{"formula": "Mg2C", "sg": "Fm-3m", "xc": "r2SCAN+rVV10", "density [g/cm³]": 2.54, "energy relative to the most stable decomposition products [meV atom⁻¹]": 153, "E_coh [eV atom⁻¹]": 3.63, "measured": "density 2.503 g/cm³ (cubic)"}
{"formula": "BaFe4P12", "sg": "Im-3", "xc": "r²SCAN", "atomic volume [A^3/atom]": 14}
{"formula": "Au2NaSi2", "sg": "I4/mmm, #139", "xc": "GGA-PBEsol", "direction-averaged CLTE (PBEsol, full QHA, T = 300 K) [10⁻⁶/K]": 18.0, "fraction of the positive thermal expansion canceled by negative-Grüneisen modes at 300 K (PBEsol) [%]": 0.0}
{"formula": "RhLiSi2O6", "sg": "C2/c, #15", "xc": "r2SCAN+rVV10", "calculated band gap [eV]": 2.2}
{"formula": "spinel Mg2SiO4", "case": "+0.8% biaxial strain in the (001) plane", "xc": "rigid-ion Morse (force field)", "strain energy [meV atom⁻¹]": 1.195, "direction-averaged in-plane stress σ_ip (positive for tension) [GPa]": 2.432}
{"formula": "ScYB4", "sg": "P6/mmm, #191", "xc": "r2SCAN with the coupling to phonons", "Sommerfeld constant γ from r2SCAN [mJ/(mol K²)]": 5.50}
{"formula": "SmSF", "sg": "P4/nmm, #129", "xc": "r²SCAN", "density [g/cm³]": 6.47, "energy relative to the most stable decomposition products [meV atom⁻¹]": -47, "measured": "density 6.49 g/cm³ (tetragonal PbFCl type, X-ray density)"}
{"formula": "cubic SrTiO3", "sg": "Pm-3m", "xc": "GGA-PBEsol", "mean high-frequency relative permittivity": 6.357, "measured": "electronic permittivity 5.1 (cubic perovskite, single crystal, ellipsometry)"}
{"formula": "TcMnO3", "sg": "R-3, #148", "xc": "HSE", "HSE06 band gap [eV]": 2.81}
{"formula": "CoV2B", "sg": "Cmcm, #63", "xc": "GGA-PBEsol", "largest site-resolved magnetic moment [μ_B]": 1.04, "saturation magnetic polarisation J_s [T]": 0.40, "modulus of the electron spin polarization P(E_F) [%]": 6, "energy gain of the FM state over the most stable alternative spin configuration [meV per magnetic atom]": 9}
{"formula": "NaSe", "sg": "P63/mmc", "xc": "r2SCAN+rVV10", "heat of formation [eV atom⁻¹]": -1.0, "measured": "formation enthalpy -193.9 kJ/mol (reaction calorimetry in liquid ammonia)"}
{"formula": "zinc-blende SrO", "xc": "GGA-PBE", "heat of formation [eV atom⁻¹]": -2.6, "measured": "SrO (NaCl type, Fm-3m): formation enthalpy -141.1 kcal/mol"}
{"formula": "B2 AlRu", "xc": "r²SCAN", "remark": "without LO-TO splitting", "highest phonon wavenumber at q = 0 (without LO–TO splitting) [1/cm]": 324}
{"formula": "CsCl-type InRh", "xc": "GGA-PBEsol", "density of electronic states g(E) within roughly 0.2 eV on either side of the Fermi level [states/eV per atom]": 0.556, "Fermi velocity averaged over the Fermi surface [10⁵ m/s]": 3.860, "orientationally averaged unscreened plasma frequency [eV]": 4.986, "orientation-averaged ρλ product [10⁻¹⁶ Ω m²]": 11.93}
{"formula": "Ta2Os2Ga", "sg": "R-3m", "xc": "r²SCAN", "compression modulus [GPa]": 268}
{"formula": "rhombohedral NaN3", "case": "+3% uniaxial strain along [0001]", "xc": "GGA-PBEsol", "remark": "doubtful", "lowest zone-center optical phonon frequency (negative if imaginary) [1/cm]": 119.4}